Simulation summary

Pd5Al (space group C2/m) | HSE | calculated bandgap energy: 0.00 eV
NbAgCo2Ni2 (space group Imm2) | GGA-PBEsol | calculated bandgap energy: 0.00 eV
Ca2HFBr2 (space group P-4m2) | PBE0 | calculated bandgap energy: 6.13 eV
C12H12CoN2O6V2 (space group P-1) | HSE | calculated bandgap energy: 3.16 eV
gamma′-TaCo3, (111)-plane biaxial strain: +2.4%, cell clamped out of plane | HSE | calculated bandgap energy: 0.00 eV
ZrNb3Fe4Sb4 (space group P-43m) | r²SCAN | calculated bandgap energy: 0.00 eV
Ag2MnAuCl8 (space group P-1) | HSE | calculated bandgap energy: 1.10 eV
Pb2Cu2Cr2TeS5 (space group Pm) | GW (G0W0@r²SCAN) | calculated bandgap energy: 0.48 eV
ordered Cd0.2Zn0.8S0.4Se0.6 (space group R3m), (0001)-plane biaxial strain: +2.4%, cell clamped out of plane | HSE | calculated bandgap energy: 2.19 eV
Zn2PN3 (space group Cmc21) | HSE | calculated bandgap energy: 4.17 eV; vs observed: band gap 3.8 eV (powder, 295 K, diffuse reflectance)
KRh2O4 (space group Pm) | HSE | calculated bandgap energy: 0.00 eV
Sn2Bi2Te5 (space group P-3m1) | HSE | calculated bandgap energy: 0.73 eV